Within MACE-MPA-0 (machine-learned potential), orthorhombic rubidium sodium bismuth arsenide Rb8Na4BiAs3 (space group #44) is found to have a vt (polycrystal) of 1.418 km/s and a Debye temperature ΘD from the average sound velocity of 137.0 K.
In experiments on SmAlO3 (Pnma), the volume is 10.46 Å³/atom (diffraction). Within PBE0, samarium aluminate perovskite is found to have a cell volume per atom of 10.4 Å³ per atom.
When MoN (P63mc) is measured, the volume is 10.01 Å³/atom (diffraction). Within DFT-LDA, δ-molybdenum mononitride (space group #186) is found to have a cell volume per atom of 9.7 Å³ per atom.
AcCd (space group Pm-3m) was studied in r²SCAN, where its Ac 6d PDOS at EF (states/eV/Ac atom) equals 1.58, its Ac 5f PDOS at EF (states/eV/Ac atom) equals 0.20 and its Cd 4d PDOS at EF (states/eV/Cd atom) equals 0.020.
Within r²SCAN, Er (space group P63/mmc) is found to have a colour parameter L* of 78, a CIE a* of -2, a color parameter b* of 0.00 and a CIELAB chroma C* of 2.
rhombohedral CrSiSe3 (space group #148) (temperature: 600 K) was studied in r²SCAN+rVV10, where its lattice thermal conductivity along the a axis within a single 100 nm grain equals 7.4 W/(m K), its κL along b in a single 100 nm grain equals 7.4 W/(m K) and its κL along c in a single 100 nm grain equals 0.62 W/(m K).
tetragonal zirconium platinum silicide Zr4PtSi (space group #124) was studied in mBEEF (remark: doubtful: it includes the strain energy of another functional's geometry), where its formation energy from the elements equals -0.81 eV/atom.
Within HLE17, SrYF5 (space group P-1) is found to have a theoretical direct gap Eg,dir of 7.290 eV.
As measured, CoS2 (Pa-3) has a volume of 14.16 Å³/atom (295 K, diffraction). monoclinic cobalt disulfide (CoS2) (space group #12) was studied in r²SCAN, where its cell volume per atom equals 14.3 Å³ per atom.
Within MACE-MPA-0+D3(BJ) (machine-learned potential), triclinic GaZn2SbSO5 (space group #1) is found to have a formation energy from the elements of -1.46 eV/atom.
Within PET-MAD-S 1.6 (machine-learned potential), orthorhombic Hf2Ta2CN3 (space group #47) is found to have a G_Hill of 120.0 GPa, a Young's modulus (Voigt–Reuss–Hill average) of 309.4 GPa, a Hill-averaged Poisson ratio of 0.290, a longitudinal acoustic velocity (polycrystalline average) of 5.356 km/s, a vt (polycrystal) of 2.915 km/s and a Debye temperature ΘD from the average sound velocity of 430.6 K.
WSi2 on top of Si(110), with C segregation was studied in r²SCAN, where its interfacial energy σ equals 1.75 J m⁻².
tetragonal barium cobalt gold phosphide BaCoAuP (space group #129) was studied in r²SCAN, where its shear modulus μ equals 32.8 GPa, its tensile modulus equals 85.9 GPa, its ν equals 0.31, its crystal density equals 8.22 g cm⁻³, its incompressibility K equals 74.4 GPa and its universal anisotropy equals 1.2.
trigonal aluminum lanthanum nickel arsenide AlLaNi2As2 (space group #164) was studied in MS0, where its density of states within about 0.2 eV of the Fermi energy equals 0.132 states/eV per atom.
orthorhombic BaLaON (space group #26) was studied in r²SCAN shifted to the HSE06 gap, where its a-axis refractive index at 589 nm equals 2.51, its refractive index at 589 nm for light polarized along b equals 2.30 and its index of refraction along c at a wavelength of 589 nm equals 2.28.
Within r²SCAN, cubic barium palladium rhodium oxide BaPd3Rh4O12 (space group #204) is found to have an imaginary dielectric function ε2 (interband only) at 0.5 eV of 28, an imaginary dielectric function ε2 (interband only) at 0.75 eV of 10, an imaginary dielectric function ε2 (interband only) at 1 eV of 5.2, an imaginary dielectric function ε2 (interband only) at 1.25 eV of 2.6, an imaginary dielectric function ε2 (interband only) at 1.5 eV of 5.3 and an imaginary dielectric function ε2 (interband only) at 2 eV of 6.4.
K2NbSbO6 (space group Fm-3m) was studied in GGA-PBEsol, where its G_Hill equals 120.0 GPa, its Young's modulus (Voigt–Reuss–Hill average) equals 294.3 GPa, its elastic modulus C11 equals 395.5 GPa, its elastic modulus C12 equals 70.96 GPa and its elastic modulus C44 equals 97.90 GPa.
tetragonal Ho-Mn-Al compound HoMn4Al8 (space group #139) was studied in r²SCAN, where its DOS at EF equals 0.29 per eV per atom.
orthorhombic barium gadolinium indium telluride Ba2GdInTe5 (space group #36) was studied in GGA-PBEsol (remark: in its own antiferromagnetic order), where its net spin moment equals 0.00 μ_B/atom.
Within GGA-PBEsol, LaPt3Cu2 (space group P6/mmm) is found to have a formation energy from the elements of -0.66 eV/atom.
Conduction-band electrons in trigonal AlSiCN (space group #156) was studied in HSE06 + SOC, where its peak τ-scaled power factor σS²/τ at 300 K equals 21 ×10¹⁰ W/(m K² s), its peak τ-scaled power factor σS²/τ at 600 K equals 57 ×10¹⁰ W/(m K² s) and its peak τ-scaled power factor σS²/τ at 900 K equals 100 ×10¹⁰ W/(m K² s).
orthorhombic Y-Fe-Co compound YFe7Co5 (space group #44) was studied in r²SCAN, where its net magnetization equals 1.93 T and its spin polarization P at the Fermi energy equals -56 %.
tetragonal ordered SrMg0.2Zn0.8 (space group #123) was studied in r²SCAN, where its real part of the dielectric function at 633 nm equals -6.4 and its imaginary part of the relative permittivity at 633 nm equals 12.
Within r²SCAN, Y-123 (yttrium barium copper oxide) is found to have a net spin moment of 0.00 μ_B/atom.
Within r²SCAN+rVV10, monoclinic francium uranium sulfide Fr2US3 (space group #12) is found to have a net spin moment of 0.33 μ_B/atom.
Within r²SCAN+U, Mg(VO)2(PO4)2 (space group C2) is found to have an energy above hull (E_hull) of 60 meV atom⁻¹ and a crystal density of 3.12 g cm⁻³.
Within r²SCAN, monoclinic La2BeSiN (space group #11) is found to have a colour parameter L* of 68, a CIE a* of 0.00, a color parameter b* of 8 and a CIELAB chroma C* of 8.
Conduction-band electrons in orthorhombic Ag2GeTe2Se (space group #36) was studied in HSE06 + SOC, where its Seebeck coefficient (1e+18 cm⁻³ doping, 900 K) equals -242 μV/K, its Seebeck coefficient (1e+19 cm⁻³ doping, 900 K) equals -246 μV/K, its Seebeck coefficient (1e+20 cm⁻³ doping, 900 K) equals -156 μV/K and its Seebeck coefficient (1e+21 cm⁻³ doping, 900 K) equals -83 μV/K.
rhombohedral cesium rhenium sulfide Cs2Re2S5 (space group #167) was studied in r²SCAN+rVV10, where its hole effective mass along c equals 26 m_0.
Within r²SCAN with HSE06 band edges, a vacant oxygen site (VO) in double perovskite barium indium niobate (remark: further charges may be stable) is found to have a (0/-1) charge transition level above the VBM of 4.42 eV.
monoclinic Ba-La-Ag compound Ba3LaAg4 (space group #6) was studied in r²SCAN, where its ρλ along the worst axis equals 33.5 ×10⁻¹⁶ Ω m².
CaSn2O5 (space group P-1) was studied in r²SCAN, where its highest polar LO phonon frequency equals 743 cm-1.